Laboratory data

composition	electron mass (measured) [m_e]
InSe (R3m, in the basal plane)	0.14